K5BiWO4 (R-3m)
functional: r²SCAN
D_calc: 3.74 g/cc
decomposition energy (negative if stable): 17 meV/atom
cohesive energy: 4.03 eV/atom

LiMnF4 (I4_1md)
functional: r²SCAN
net spin moment: 0.7 Bohr magnetons per atom

WMn2B4 (Immm)
functional: GGA-PBE
D_calc: 9.36 g/cc
decomposition energy (negative if stable): 17 meV/atom
cohesive energy: 6.29 eV/atom
density of states at the Fermi level: 0.30 per eV per atom

Na3LaBr6 (P2_1/c)
functional: r2SCAN+rVV10
D_calc: 4.01 g/cc
decomposition energy (negative if stable): 51 meV/atom
cohesive energy: 3.60 eV/atom

NiTcO3 (R3c)
functional: HSE
highest magnetic moment on any atom: 1.67 μ_B
volume magnetization μ0M: 0.00 T
energy advantage of parallel spin alignment over the best alternative arrangement: -92 meV per magnetic atom

CrVO3 (R-3), start: r²SCAN
functional: G0W0@r2SCAN
splitting between majority- and minority-spin conduction band minima in r²SCAN-based G0W0: 0.00 eV
VBM spin splitting from G0W0 with an r2SCAN starting point: 0.00 eV

Y2MgCo4Zn (Pmm2)
functional: r²SCAN
D_calc: 6.06 g/cc
cohesive energy: 3.95 eV/atom
density of states at the Fermi level: 0.47 per eV per atom

Zn2Be4V3N9 (P1)
functional: r2SCAN+rVV10
ΔEf: -0.9 eV/atom

CuGeSiP3 (Cc)
functional: r2SCAN+rVV10
electron density-of-states effective mass: 0.90 mₑ
smallest principal value of the conduction-band effective mass tensor: 0.18 mₑ
largest principal value of the conduction-band effective mass tensor: 3.55 mₑ
energy separation to the next conduction band at the CBM: 0.70 eV
hole DOS mass: 1.52 mₑ
lowest hole effective mass in any crystal direction: 0.18 mₑ

CsInCl4 (Pnma)
functional: r2SCAN+rVV10
net spin moment: 0.0 Bohr magnetons per atom

Heusler LuPd2Sn
functional: AM05
electronic density of states near the Fermi level (within about 0.2 eV): 0.439 states/eV per atom
average electron speed at the Fermi level: 5.816 10⁵ m/s

HgIn2Se4 (I-4)
functional: HSE06+D3
volume per atom: 27 Å3/atom
experiment: volume = 28.00 Å³/atom (diffraction)

rock-salt scandium nitride (Fm-3m)
functional: r²SCAN
calculated min. direct gap: 1.293 eV
experiment: smallest direct gap = 2.1 eV (rock-salt)

WMoGe (R3m)
functional: PET-OMat-S (machine-learned potential)
lowest Γ-point phonon frequency excluding acoustic modes (imaginary reported as negative): 91.95 cm^-1

Ba3WO6 (tribarium tungstate) (I4/m)
functional: HSE
calculated lowest direct bandgap: 4.40 eV
D_calc: 6.84 g/cc

Hg2P2Se5S (Cc)
functional: r2SCAN+rVV10
D_calc: 5.89 g/cc
decomposition energy (negative if stable): 3 meV/atom
cohesive energy: 2.72 eV/atom

Y(OH)2I (P2_1/m)
functional: r2SCAN+rVV10
net spin moment: 0.0 Bohr magnetons per atom

berndtite (tin disulfide) (P-3m1), at 4.5 GPa
functional: HSE06@PBE
calculated min. direct gap: 2.374 eV
experiment: SnS2 (P-3m1) at ambient pressure: smallest direct gap = 2.88 eV (optical measurement)

TlCuBe2Te4 (I-4)
functional: a learned potential, harmonic, on a structure that the potential relaxed and DFT didn't
lowest Γ-point optical phonon frequency from a machine-learned potential (negative if imaginary): 52 cm^-1
highest Γ-point phonon frequency without LO-TO splitting (machine-learning potential): 498 cm^-1
lowest phonon frequency at cell-doubling wavevectors from a machine-learning potential (negative if imaginary): 39 cm^-1
largest imaginary phonon frequency from a machine-learning potential (given as negative, 0 if none): 0 cm^-1
phonon ω_max (MLIP): 503 cm^-1
mean phonon frequency ⟨ω⟩ (MLIP): 195 cm^-1

NiB (Cmcm), -0.8% biaxial strain in the (100) plane
functional: PET-OMAD-S (machine-learned potential)
E(ε) − E(0): 1.126 meV/atom
direction-averaged in-plane stress σip (positive for tension): -2.944 GPa

ordered WS0.5Se1.5 (P2/m), nanosheet, 2 layers
functional: PBE+D3(BJ)
cleaving energy: 0.6 J m-2

Ce3Np2O10 (R-3m)
functional: r²SCAN
D_calc: 8.74 g/cc
decomposition energy (negative if stable): 1 meV/atom
cohesive energy: 6.98 eV/atom

CaBeC (P4/nmm)
functional: r²SCAN
D_calc: 2.34 g/cc
cohesive energy: 4.61 eV/atom
density of states at the Fermi level: 0.26 per eV per atom

gamma-tellurium dioxide
functional: r²SCAN
electron density-of-states effective mass: 1.83 mₑ
smallest principal value of the conduction-band effective mass tensor: 0.54 mₑ
largest principal value of the conduction-band effective mass tensor: 0.98 mₑ
energy separation to the next conduction band at the CBM: 0.48 eV
hole DOS mass: 5.32 mₑ
lowest hole effective mass in any crystal direction: 2.52 mₑ